Experimentally, SrCO3 (Pnma) has a shear modulus of 31 GPa (Brillouin scattering). When strontianite (SrCO3) (Pnma) is calculated with r²SCAN, the G (polycrystalline average) is 33.1 GPa, the aggregate Young's modulus is 84.9 GPa, the isotropic Poisson's ratio is 0.283, the elastic constant C<sub>11</sub> is 77.2 GPa, the elastic constant C<sub>12</sub> is 34.6 GPa and the elastic constant C<sub>13</sub> is 45.2 GPa.
When alpha-As2Te3 (C2/m) is calculated with PBE0, the G (polycrystalline average) is 12.5 GPa, the aggregate Young's modulus is 29.4 GPa, the isotropic Poisson's ratio is 0.179, the elastic constant C<sub>11</sub> is 16.8 GPa, the elastic constant C<sub>12</sub> is 3.8 GPa and the elastic constant C<sub>13</sub> is 2.0 GPa.
We ran r2SCAN+D3 on rock-salt BaSe and found that its G (polycrystalline average) is 23.6 GPa, its aggregate Young's modulus is 59.2 GPa, its isotropic Poisson's ratio is 0.255, its elastic constant C<sub>11</sub> is 94.0 GPa, its elastic constant C<sub>12</sub> is 13.5 GPa and its elastic constant C<sub>13</sub> is 13.5 GPa.
We ran SCAN on orthorhombic YCu<sub>2</sub> (Imma) and found that its G (polycrystalline average) is 19.4 GPa, its aggregate Young's modulus is 54.4 GPa, its isotropic Poisson's ratio is 0.398, its elastic constant C<sub>11</sub> is 139 GPa, its elastic constant C<sub>12</sub> is 64.6 GPa and its elastic constant C<sub>13</sub> is 99.5 GPa.
In the lab, TlCl (Pm-3m) shows a shear modulus of 9.43 GPa (CsCl type, 298 K, Hill average from single-crystal constants, ultrasonic pulse), a Young's modulus of 25 GPa, a Poisson's ratio of 0.324 (CsCl type, 298 K, Hill average from single-crystal constants, ultrasonic pulse), a C11 of 40.15 GPa (cubic, single crystal, 298 K) and a C12 of 15.37 GPa (cubic, single crystal, 298 K). We ran revPBE on cubic TlCl (Pm-3m) and found that its G (polycrystalline average) is 4.73 GPa, its aggregate Young's modulus is 12.9 GPa, its isotropic Poisson's ratio is 0.367, its elastic constant C<sub>11</sub> is 33.9 GPa, its elastic constant C<sub>12</sub> is 7.3 GPa and its elastic constant C<sub>13</sub> is 7.3 GPa.
We ran r2SCAN+rVV10 on blythite (Mn<sub>5</sub>Si<sub>3</sub>O<sub>12</sub>) and found that its G (polycrystalline average) is 44.7 GPa, its aggregate Young's modulus is 123 GPa and its isotropic Poisson's ratio is 0.376.
We ran r2SCAN0 on beta-HfB<sub>2</sub>O<sub>5</sub> and found that its G (polycrystalline average) is 156 GPa, its aggregate Young's modulus is 389 GPa, its isotropic Poisson's ratio is 0.244, its elastic constant C<sub>11</sub> is 443 GPa, its elastic constant C<sub>12</sub> is 154 GPa and its elastic constant C<sub>13</sub> is 117 GPa.
When stibnite (Sb<sub>2</sub>S<sub>3</sub>) is calculated with r2SCAN0, the G (polycrystalline average) is 12.9 GPa, the aggregate Young's modulus is 32.0 GPa, the isotropic Poisson's ratio is 0.239, the elastic constant C<sub>11</sub> is 19.5 GPa, the elastic constant C<sub>12</sub> is 11.6 GPa and the elastic constant C<sub>13</sub> is 7.7 GPa.
In the lab, ZnSe (F-43m) shows a shear modulus of 29.1 GPa, a Young's modulus of 70.3 GPa (polycrystal, CVD material), a Poisson's ratio of 0.28 (zinc blende), a C11 of 81 GPa (298 K) and a C12 of 48.81 GPa (single crystal). We ran revPBE+D3 on ZnSe and found that its G (polycrystalline average) is 26.7 GPa, its aggregate Young's modulus is 70.4 GPa, its isotropic Poisson's ratio is 0.320, its elastic constant C<sub>11</sub> is 86.1 GPa, its elastic constant C<sub>12</sub> is 54.6 GPa and its elastic constant C<sub>13</sub> is 54.6 GPa.
Experiment gives CuInTe2 (I-42d) a Young's modulus of 64 GPa (chalcopyrite, ultrasound) and a Poisson's ratio of 0.313. We ran r²SCAN on chalcopyrite CuInTe<sub>2</sub> and found that its G (polycrystalline average) is 21.9 GPa, its aggregate Young's modulus is 57.1 GPa, its isotropic Poisson's ratio is 0.306, its elastic constant C<sub>11</sub> is 67.5 GPa, its elastic constant C<sub>12</sub> is 40.5 GPa and its elastic constant C<sub>13</sub> is 39.8 GPa.